| Formula | Symmetry | System | experiment | Method | Remark | Result |
|---|---|---|---|---|---|---|
| Cd(OH)Cl | P6₃mc, no. 186 | - | - | r²SCAN | - | refractive index for light polarized perpendicular to the c axis 1.864; n_c 1.802 |
| Rb₅Li₃O₄ | P4̄3m, no. 215 | - | - | DFT-LDA | - | computed band-gap energy 1.44 eV |
| NaAgCuBr₅ | C2/c, no. 15 | - | - | r2SCAN+U+rVV10 | - | shortest Cu–Br distance 2.37 Å; shortest Ag–Br distance 2.59 Å; shortest Na–Br distance 2.97 Å |
| scheelite-type NaBiW₂O₈ | I4̄, no. 82 | - | Na0.5Bi0.5WO4 (tetragonal scheelite, I41/a): static permittivity 25.7 (ceramic, TE01delta dielectric resonator) | GGA-PBEsol | - | static k value 25.9 |
| Gd₂CoSn₆ | Cmmm, no. 65 | - | - | r²SCAN | - | max. atomic moment 7.16 μ_B; μ_0M 0.00 T; absolute DOS spin polarization at E_F 0.00 %; ferromagnetic stabilization energy relative to the lowest competing magnetic order -9 meV per magnetic atom |
| Cs4GaCl5 | I4 | - | - | r2SCAN+rVV10 | - | electron band mass 0.98 m0 |
| FeSi₄P₄ | P1, no. 1 | - | - | r²SCAN | signs depend on the cell's orientation | Pockels coefficient r22 0.87 pm/V; Pockels coefficient r11 0.67 pm/V; Pockels coefficient r12 0.54 pm/V; Pockels coefficient r32 0.49 pm/V; Pockels coefficient r33 0.41 pm/V; Pockels coefficient r23 0.28 pm/V |
| RbEuW2O8 | C2/c | - | - | r²SCAN | - | electron band mass 15.00 m0 |
| MgNiBr₄ | R3̄m, no. 166 | - | - | r2SCAN+U+rVV10 | - | μ_0M 0.16 T |
| a-Si₀.₆B₀.₄O₁.₈/GaN | - | - | - | r²SCAN | a learned potential made the glass | gate dielectric density 1.946 g cm⁻³; ε_∞ of the gate dielectric 2.038 |
| TaCu₃ | Fm3̄m, no. 225 | - | - | r²SCAN | - | atomic volume 13.0 A^3/atom |
| AlGaN₂(101̄0) with a MgEr overlayer | - | - | - | r2SCAN with HSE06 band edges | this method failed its lab check; 4f levels left out | Φ_Bn 1.46 eV; Φ_Bp 2.72 eV |
| Lu7Ag4Cu3S14 | P3 | - | - | r²SCAN | - | ΔH_f -1.51 eV/atom |
| BaPd2Al3 | Cmcm | - | - | r²SCAN | - | interband ε_2 at 0.5 eV 64; interband ε_2 at 0.75 eV 48; interband ε_2 at 1 eV 35; interband ε_2 at 1.25 eV 24; interband ε_2 at 1.5 eV 21; interband ε_2 at 2 eV 15 |
| Y₂MnCu₃Ga₄ | P4̄m2, no. 115 | - | - | r²SCAN | metallic, and in good metals electrons carry most of the heat | B/G 2.17; longitudinal speed of sound 4.82 km/s; transverse speed of sound 2.57 km/s; average elastic wave velocity v_m 2.88 km/s; θ_Debye 332 K; κ_L,min 0.83 W m-1 K-1 |
| MgFe₂SnO₆ | R3, no. 146 | at 300 kelvin | - | r2SCAN+U | - | lattice thermal conductivity κ_L in the a direction 10 W m-1 K-1; κ_L along b 10 W m-1 K-1; c-axis phonon thermal conductivity k_ph 10 W m-1 K-1 |